[MACE-MPA-0 (machine-learned potential)] Heusler Co2MnGa in Fm-3m: vL (polycrystal) = 5.890 km s⁻¹, vt (polycrystal) = 3.313 km s⁻¹, Debye temperature (elastic) = 481.6 K [experiment: Debye temperature = 360 K (L21 full Heusler, single crystal, calorimetric, specific heat)]
[DFT-PBEsol] TaNb2W2Ti in Cmmm: vL (polycrystal) = 4.645 km s⁻¹, vt (polycrystal) = 2.082 km s⁻¹, Debye temperature (elastic) = 273.7 K
[MACE-MPA-0 (machine-learned potential)] Ba2RuHgO6 in Fm-3m, no. 225: vL (polycrystal) = 4.486 km s⁻¹, vt (polycrystal) = 2.068 km s⁻¹, Debye temperature (elastic) = 278.9 K
[PET-MAD-S 1.6+D3(BJ) (machine-learned potential)] elpasolite Cs2NaLuBr6: vL (polycrystal) = 2.726 km s⁻¹, vt (polycrystal) = 1.564 km s⁻¹, Debye temperature (elastic) = 159.1 K